First-principles data

Mo3Al (space group Immm) was studied in GGA-PBE, where its electronic density of states near the Fermi level (within about 0.4 eV) equals 0.729 states/eV per atom. Within HSE, SnSiO4 (space group Cmmm) is found to have a theoretical minimum vertical gap between the valence and conduction bands of 4.15 eV. Within GGA-PBEsol, hexagonal Na3Sb (space group P63/mmc) is found to have an electron effective mass m* of 0.07 m_e. Within r²SCAN, Hf4ZrTi (space group P-6m2) is found to have a cell volume per atom of 21.5 A^3/atom. Within r²SCAN, HfZr3O8 (space group P-42m) is found to have a ΔE_f of -3.80 eV per atom. Within PBE+D3(BJ), an isolated sheet of Nb3Br8 (space group R-3m) (1-layer slab) is found to have a cleavage energy E_cl of 0.35 J/m². Hf2WO7 (space group C2) was studied in GGA-PBE, where its ΔE_f equals -2.89 eV per atom. half-Heusler TiCoAs was studied in LDA (remark: doubtful), where its harmonic average of the effective mass of holes over crystal directions equals 1.315 m_e. Mg2AuP2 (space group R-3m) was studied in r²SCAN, where its cell volume per atom equals 21.4 A^3/atom. Na5(CN2)2(N3) (space group P-1) was studied in HSE, where its theoretical VBM–CBM gap equals 4.31 eV. Within r2SCAN+rVV10, Cs2RbCl3 (space group Immm) is found to have a crystal density of 3.22 g/cm³, an energy relative to the most stable decomposition products of 33 meV/atom and an E_coh of 3.34 eV per atom. Within r²SCAN, Rb2OsO4 (space group P-62m) is found to have a crystal density of 5.67 g/cm³ and an E_coh of 4.52 eV per atom. LuFe2Ge2 (space group I4/mmm) was studied in r²SCAN, where its ΔE_f equals -0.42 eV per atom. Sm2Pt2Sb (space group P4/mbm) was studied in GGA-PBE, where its crystal density equals 11.50 g/cm³, its energy relative to the most stable decomposition products equals 99 meV/atom and its density of states at the Fermi energy equals 0.66 per eV per atom. Within HSE, CsNa2Sb (space group Fm-3m) is found to have a theoretical VBM–CBM gap of 1.27 eV. Hg6(PF6)Te4F3 (space group R-3) was studied in HSE, where its theoretical VBM–CBM gap equals 3.80 eV. AlB2-type NbB2 (space group P6/mmm) was studied in GGA-PBEsol, where its length of lattice vector a equals 3.094 Å, its c equals 3.290 Å, its crystal density equals 6.971 g/cm³, its mean nearest-neighbour distance equals 2.000 Å and its mean Nb–neighbor distance (12 nearest neighbors) equals 2.428 Å. In the lab, it shows a = 3.089, c = 3.3 Å (ε, AlB2 type) and a density of 6.8 g/cm³ (hexagonal, 298 K). Na7Ni12Te6O36 (space group P2) was studied in r2SCAN+U (remark: the magnetic order is undecided), where its net spin moment equals 0.21 μ_B/atom. ThTc2Ge2 (space group I4/mmm) was studied in r²SCAN (remark: the magnetic order is undecided), where its maximum local magnetic moment equals 0.32 μ_B, its magnetization equals 0.00 T, its magnitude of the spin polarization at the Fermi level equals 0.0 % and its energy advantage of parallel spin alignment over the best alternative arrangement equals -2 meV per magnetic atom. WRu2Ag (space group Fm-3m) was studied in PET-MAD-S 1.6 (machine-learned potential), where its lowest zone-centre optic mode frequency (negative when imaginary) equals 90.41 1/cm. WO3 (space group P63) was studied in r²SCAN, where its ΔE_f equals -2.25 eV per atom. As measured, WO3 (P21/c) has a formation enthalpy of -200 kcal/mol. Al2PAs (space group P-4m2) (+1% biaxial strain in the (001) plane) was studied in GFN1-xTB (tight binding), where its cell volume per atom equals 21.6 A^3/atom. KTi2F7 (space group C2/c) was studied in r2SCAN+U, where its ΔE_f equals -3.59 eV per atom. Pd2IrTe4 (space group P2/m) was studied in r2SCAN+rVV10, where its cell volume per atom equals 23.0 A^3/atom. Within r2SCAN+U, Li4Ni3SnO8 (space group C2/m) is found to have a cell volume per atom of 9.1 A^3/atom. Within PET-OMat-S (machine-learned potential), MnNiC2O6 (space group R-3) is found to have a Voigt–Reuss–Hill shear modulus of 52.90 GPa, a Hill-averaged Young's modulus of 136.7 GPa, a c11 of 225.8 GPa, a c12 of 80.60 GPa, a c13 of 69.70 GPa and a c33 of 131.3 GPa. Within LDA, an isolated sheet of Mg4I5Br3 (space group Cm) (thickness of 2 layers) is found to have a theoretical VBM–CBM gap of 3.68 eV. Within HSE06@PBE, CsRbH2 (space group P4/mmm) is found to have a theoretical VBM–CBM gap of 2.98 eV. Within GGA-PBEsol, wurtzite CdS (at 4 GPa) is found to have a lowest zone-centre optic mode frequency (negative when imaginary) of 32.11 1/cm, a lattice thermal conductivity at 300 K, averaged over x, y and z of 7.239 W/(m·K), a 300 K lattice thermal conductivity (LTC) transverse to the c axis of 6.905 W/(m·K), a phonon thermal conductivity along the c-axis at 300 K of 7.906 W/(m·K) and a lattice thermal conductivity (κ_xx + κ_yy + κ_zz)/3 at 300 K with one isotope per element of 7.465 W/(m·K). As measured, CdS (P63mc) at ambient pressure has a thermal conductivity of 0.2 W/(cm K) (300 K). As measured, CdS (greenockite, P63mc) at ambient pressure has a thermal conductivity of 14 W/(m K) (in the basal plane) and a thermal conductivity of 16 W/(m K) (along c). Within PET-OMat-S (machine-learned potential), ScInN2 (space group P4/mmm) (remark: doubtful) is found to have a lattice thermal conductivity at 300 K, averaged over x, y and z of 12.43 W/(m·K), a 300 K lattice thermal conductivity (LTC) transverse to the c axis of 13.67 W/(m·K), a phonon thermal conductivity along the c-axis at 300 K of 9.945 W/(m·K) and a lattice thermal conductivity (κ_xx + κ_yy + κ_zz)/3 at 300 K with one isotope per element of 12.44 W/(m·K). Al3PSb2 (space group I-4m2) (+1.12% shear strain between [001] and [100]) was studied in revPBE+D3(BJ), where its electron effective mass m* equals 0.18 m_e. fluorite-type MgH2 was studied in r²SCAN, where its cell volume per atom equals 8.8 A^3/atom. Measurements on MgH2 (P42/mnm) find a volume of 10.27 Å³/atom (diffraction).